First-principles data

| Formula | Symmetry | Case | expt. | Method | Remark | Result |
|---|---|---|---|---|---|---|
| hexagonal Au2 Ga2 Gd1 Zr1 | P-6m2 | - | - | DFT-r2SCAN | - | mean Bader charge (Gd) 1.63 e; mean Bader charge (Zr) 1.56 e; mean Bader charge (Au) -1.39 e; mean Bader charge (Ga) -0.21 e |
| tetragonal Ba1 Cu2 Sn2 | P4/nmm | - | - | DFT-r2SCAN | - | mean Bader basin volume (Ba) 26.2 Å³; mean Bader basin volume (Cu) 18.4 Å³; mean Bader basin volume (Sn) 27.2 Å³ |
| C6H4Br2O2S | Pc | - | - | rVV10 | doubtful | hole mass (harmonic mean over directions) 3.599 m_e |
| orthorhombic gallium niobate | Pnc2 | T = 600 K | - | DFT-r2SCAN | - | lattice thermal conductivity within one 100 nm grain (a) 3.1 W/(m K); lattice thermal conductivity within one 100 nm grain (b) 2.8 W/(m K); lattice thermal conductivity within one 100 nm grain (c) 2.0 W/(m K) |
| SrZn5Ga7 | Imm2 | - | - | DFT-r2SCAN | - | states at the Fermi level 0.30 per eV per atom |
| pyrochlore scandium disilicate | - | - | Sc2Si2O7 (C2/m): volume = 11.47 Å³/atom (diffraction) | rigid-ion Morse (force field) | - | volume 10 Å³ per atom |
| trigonal S2 Se4 Ti3 | P-3m1 | - | - | rVV10 | - | energy of formation -1.2 eV per atom |
| Cs2MnF5 | P4/mmm | - | - | DFT-HSE06 | - | theoretical band gap 4.2 eV |
| orthorhombic Ge5 O20 Si2 Sn3 | Cmm2 | - | - | HSEsol | - | theoretical band gap 3.9 eV |
| orthorhombic Ge2 N3 Na1 | Cmc2_1 | - | - | DFT-r2SCAN | - | switching barrier upper bound 296 meV/atom; polar well depth upper bound 296 meV/atom; non-polar reference's energy above the crystal 296 meV/atom |
| WS2 | P-6m2 | (0001) surface, ending in S over W, S, S, W, S and S, from the bulk band edges | WS2 (R3m): surface ionisation energy = 5.74 eV (film, 1 layer) | DFT-HSE06 | - | surface ionization energy 5.5 eV |
| orthorhombic Ba1 C8 | Fddd | - | - | DFT-r2SCAN | - | mean Bader charge (Ba) 1.28 e; mean Bader charge (C) -0.16 e |
| triclinic S5 Sb1 Se1 | P1 | holes | - | r²SCAN + SOC | - | Seebeck coefficient at 300 K (doping 1e+18 per cm³) 682 μV/K; Seebeck coefficient at 300 K (doping 1e+19 per cm³) 484 μV/K; Seebeck coefficient at 300 K (doping 1e+20 per cm³) 287 μV/K; Seebeck coefficient at 300 K (doping 1e+21 per cm³) 94 μV/K |
| monoclinic C6H8N4O2 | P2_1/c | - | - | r²SCAN+rVV10 | - | nearest neighbours (H–N) 1.02 Å; nearest neighbours (C–O) 1.25 Å; nearest neighbours (C–N) 1.33 Å |
| (111)-oriented cubic Ni4 Sn1 U1 surface | F-43m | Sn termination above Ni | - | DFT-r2SCAN | - | work function 4.5 eV |
| monoclinic Ca8 Pt1 Zn2 | C2/m | - | - | DFT-r2SCAN | - | volume 31 Å³ per atom |
| rhombohedral Al3 As7 Ga2 Y2 | R3m | - | - | r²SCAN+D3(BJ) | - | energy of formation -0.7 eV per atom |
| orthorhombic strontium niobium oxynitride | Ima2 | holes | - | HSE06 + SOC | - | highest power factor over relaxation time (300 K) 17 ×10¹⁰ W/(m K² s); highest power factor over relaxation time (600 K) 36 ×10¹⁰ W/(m K² s); highest power factor over relaxation time (900 K) 52 ×10¹⁰ W/(m K² s) |
| La2YNi9 | R-3m | - | - | DFT-r2SCAN | - | volume 15 Å³ per atom |
| rhombohedral La3 Na3 S8 Sn1 | R-3m | - | - | r²SCAN+rVV10 | - | electron mass (in the ab plane) 0.32 m_e; electron mass (along c) 0.86 m_e |
| triclinic Ba1 Si1 Te3 | P-1 | - | - | MACE-MPA-0 (machine-learned potential) | - | lowest optical phonon at the zone centre (negative if imaginary) 22.01 cm⁻¹ |
| tetragonal Ag1 S8 Y5 | I-4 | - | - | DFT-r2SCAN | - | shear modulus 25.7 GPa; Young's modulus 68.3 GPa; Poisson ratio 0.33; density 4.61 g/cm³; hydrostatic bulk modulus 65.6 GPa; universal anisotropy index 4.6 |
| AlIn3N2PAs | P1 | -3% uniaxial strain along [001], other dimensions held | - | DFT-PBEsol | - | lowest optical phonon at the zone centre (negative if imaginary) 72.93 cm⁻¹ |
| monoclinic Co1 Ge2 Ir1 | P2_1 | ε_[001] = +0.8%, uniaxial | - | DFT-r2SCAN | - | longest distance from Co to its first shell of neighbours 3.003 Å; mean transverse strain -0.367 % |
| MgP2 | P21/c | - | - | DFT-r2SCAN | - | elastic constant (C46) 3.9 GPa |
| 6R-calcium disilicide | - | electrons | - | r²SCAN + SOC | The undoped crystal's own electrons and holes change the coefficient by 10 μV/K or more up to 10²¹ per cm³ at 300 K, up to 10²¹ at 600 K and up to 10²¹ at 900 K, and the second set's often at heavier doping and lower temperature too. Those values hang on the overlap, and on giving electrons and holes the same relaxation time. r2SCAN can close a real gap. HSE06 gives these bands no gap | Seebeck coefficient at 600 K (doping 1e+18 per cm³) -20 μV/K; Seebeck coefficient at 600 K (doping 1e+19 per cm³) -20 μV/K; Seebeck coefficient at 600 K (doping 1e+20 per cm³) -20 μV/K; Seebeck coefficient at 600 K (doping 1e+21 per cm³) -15 μV/K |
| β-Ga2O3 | C2/m | C on O's site next to interstitial Li | - | DFT-HSE06 | - | metastable transition level above valence band (+2/+1) 1.66 eV; metastable transition level below conduction band (+2/+1) 2.53 eV; metastable transition level above valence band (+1/0) 3.78 eV; metastable transition level below conduction band (+1/0) 0.40 eV; metastable transition level above valence band (0/-1) 2.87 eV; metastable transition level below conduction band (0/-1) 1.32 eV |
| U3O8 | Ama2 | - | - | r²SCAN+U | - | electrons per atom (filled shells, U 6d) 1.5; band centre from the valence band top (filled shells, U 6d) -4.11 eV; electrons per atom (filled shells, U 5f) 2.4; band centre from the valence band top (filled shells, U 5f) -2.13 eV; electrons per atom (filled shells, O 2p) 4.5; band centre from the valence band top (filled shells, O 2p) -3.06 eV |
| trigonal In6 Pt1 Rh2 | P-3m1 | - | - | DFT-r2SCAN | - | energy of formation -0.3 eV per atom |
| monoclinic C2 Mo3 | C2/m | - | - | r²SCAN with the coupling to phonons | - | Sommerfeld coefficient γ in r2SCAN 15.96 mJ/(mol K²) |
| Ba3HfSnO7 | I4mm | - | - | GW (G₀W₀@r²SCAN) | - | theoretical smallest direct gap 4.970 eV |
| chalcopyrite copper gallium diselenide | I-42d | Mo substitutional on Ga (MoGa), dopant: Mo, 25% | - | HLE17 | - | net spin moment of the cell 1 μB; largest spin moment on one atom 0.966 μB |